Computed values

Within BEEF-vdW, wulfenite (PbMoO4) is found to have an effective isotropic shear modulus μ of 22.1 GPa, a polycrystalline Young's modulus E of 59.1 GPa, a Poisson's ratio of a randomly oriented polycrystal of 0.336, an elastic constant C11 of 92.2 GPa, an elastic constant C12 of 54.4 GPa and an elastic constant C13 of 43.2 GPa. Measurements on it find a shear modulus of 24 GPa, a Young's modulus of 66 GPa, a Poisson's ratio of 0.35, a C11 of 108 GPa (wulfenite, single crystal, 298 K), a C12 of 63.2 GPa (experiment of Gabrielyan 1975) and a C13 of 53 GPa (wulfenite, 298 K). Within vdW-DF-cx, C2 Ca1 K2 O6 (space group No. 166) is found to have an effective isotropic shear modulus μ of 22.4 GPa, a polycrystalline Young's modulus E of 58.1 GPa, a Poisson's ratio of a randomly oriented polycrystal of 0.298, an elastic constant C11 of 121 GPa, an elastic constant C12 of 37.3 GPa and an elastic constant C13 of 27.8 GPa. chalcopyrite CdSnAs2 was studied in vdW-DF-cx, where its effective isotropic shear modulus μ equals 22.9 GPa, its polycrystalline Young's modulus E equals 60.2 GPa, its Poisson's ratio of a randomly oriented polycrystal equals 0.312, its elastic constant C11 equals 73.0 GPa, its elastic constant C12 equals 43.7 GPa and its elastic constant C13 equals 43.9 GPa. Experiment gives it a Young's modulus of 75.3 GPa. Within optB88-vdW, Bi1 Cu1 O1 Se1 (space group No. 129) is found to have an effective isotropic shear modulus μ of 30.6 GPa, a polycrystalline Young's modulus E of 81.3 GPa, a Poisson's ratio of a randomly oriented polycrystal of 0.329, an elastic constant C11 of 140 GPa, an elastic constant C12 of 61.4 GPa and an elastic constant C13 of 57.3 GPa. Experimentally, it has a Young's modulus of 76.5 GPa (tetragonal, ZrSiCuAs type) and a Poisson's ratio of 0.25 (298 K). cubic Laves phase YAl2 was studied in PBE0, where its effective isotropic shear modulus μ equals 73.4 GPa, its polycrystalline Young's modulus E equals 171 GPa, its Poisson's ratio of a randomly oriented polycrystal equals 0.168, its elastic constant C11 equals 193 GPa, its elastic constant C12 equals 32.3 GPa and its elastic constant C13 equals 32.3 GPa. When YAl2 (Fd-3m) is measured, the C11 is 171 GPa. Within DFT-r2SCAN, CdSiP2 (space group I-42d) is found to have an effective isotropic shear modulus μ of 42.5 GPa, a polycrystalline Young's modulus E of 109 GPa, a Poisson's ratio of a randomly oriented polycrystal of 0.281, an elastic constant C11 of 127 GPa, an elastic constant C12 of 58.6 GPa and an elastic constant C13 of 66.9 GPa. Within LAK, face-centered cubic Pd is found to have an effective isotropic shear modulus μ of 38.6 GPa, a polycrystalline Young's modulus E of 105 GPa, a Poisson's ratio of a randomly oriented polycrystal of 0.363, an elastic constant C11 of 162 GPa, an elastic constant C12 of 112 GPa and an elastic constant C13 of 112 GPa. In experiments on Pd (Fm-3m), the shear modulus is 48.3 GPa, the Young's modulus is 123 GPa (fcc), the Poisson's ratio is 0.39 (polycrystal, 295 K), the C11 is 227.1 GPa (fcc, 298 K) and the C12 is 176 GPa (cubic, single crystal, 298 K, adiabatic). Within optB88-vdW, pyrite FeS2 is found to have an effective isotropic shear modulus μ of 132 GPa, a polycrystalline Young's modulus E of 308 GPa, a Poisson's ratio of a randomly oriented polycrystal of 0.164, an elastic constant C11 of 388 GPa, an elastic constant C12 of 35.7 GPa and an elastic constant C13 of 35.7 GPa. As measured, it has a shear modulus of 125.8 GPa (pyrite, isotropic mean value for mineral), a Young's modulus of 286.8 GPa (pyrite, 298 K, average value), a Poisson's ratio of 0.15 (pyrite), a C11 of 361 GPa (pyrite, single crystal, 298 K) and a C12 of 31 GPa (single crystal, 300 K). Within r2SCAN+D4, Eu3Fe5O12 garnet is found to have an effective isotropic shear modulus μ of 72.2 GPa, a polycrystalline Young's modulus E of 187 GPa, a Poisson's ratio of a randomly oriented polycrystal of 0.299, an elastic constant C11 of 258 GPa, an elastic constant C12 of 104 GPa and an elastic constant C13 of 104 GPa. Experiment gives it a shear modulus of 74.5 GPa (garnet, 298 K, Hill average of single-crystal stiffnesses), a Young's modulus of 192.6 GPa (garnet, 298 K, Hill average of single-crystal stiffnesses), a Poisson's ratio of 0.293 (garnet, 298 K, Hill average of single-crystal stiffnesses), a C11 of 251 GPa (garnet) and a C12 of 107 GPa (garnet, single crystal, 300 K). skutterudite CoAs3 (space group Im-3) was studied in HSE06+D3, where its effective isotropic shear modulus μ equals 109 GPa, its polycrystalline Young's modulus E equals 260 GPa, its Poisson's ratio of a randomly oriented polycrystal equals 0.191, its elastic constant C11 equals 308 GPa, its elastic constant C12 equals 56.4 GPa and its elastic constant C13 equals 56.4 GPa. Within RPBE, perovskite NaMnF3 is found to have an effective isotropic shear modulus μ of 23.6 GPa, a polycrystalline Young's modulus E of 61.3 GPa, a Poisson's ratio of a randomly oriented polycrystal of 0.301, an elastic constant C11 of 91.8 GPa, an elastic constant C12 of 34.2 GPa and an elastic constant C13 of 38.5 GPa. Within DFT-PBE, C1 Re2 (space group No. 194) is found to have an effective isotropic shear modulus μ of 266 GPa, a polycrystalline Young's modulus E of 654 GPa, a Poisson's ratio of a randomly oriented polycrystal of 0.229, an elastic constant C11 of 726 GPa, an elastic constant C12 of 222 GPa and an elastic constant C13 of 201 GPa. bcc Mo was studied in DFT-PBE, where its effective isotropic shear modulus μ equals 119 GPa, its polycrystalline Young's modulus E equals 310 GPa, its Poisson's ratio of a randomly oriented polycrystal equals 0.303, its elastic constant C11 equals 465 GPa, its elastic constant C12 equals 160 GPa and its elastic constant C13 equals 160 GPa. Experiment gives Mo (Im-3m) a shear modulus of 125.6 GPa, a Young's modulus of 324 GPa (wire), a Poisson's ratio of 0.3 (bcc, polycrystal, from sound speeds), a C11 of 460 GPa (bcc) and a C12 of 176 GPa (bcc, single crystal, 298 K). hcp Tb (space group No. 194) was studied in r2SCAN+rVV10, where its effective isotropic shear modulus μ equals 28.2 GPa, its polycrystalline Young's modulus E equals 68.9 GPa, its Poisson's ratio of a randomly oriented polycrystal equals 0.221, its elastic constant C11 equals 82.2 GPa, its elastic constant C12 equals 27.4 GPa and its elastic constant C13 equals 16.5 GPa. Measurements on Tb (P63/mmc) find a shear modulus of 22.8 GPa (hcp), a Young's modulus of 55.7 GPa (300 K), a Poisson's ratio of 0.264, a C11 of 69.24 GPa (α, close-packed hexagonal, single crystal, 300 K), a C12 of 24.98 GPa (α, close-packed hexagonal, single crystal, 300 K) and a C13 of 21.79 GPa (α, close-packed hexagonal, single crystal, 300 K).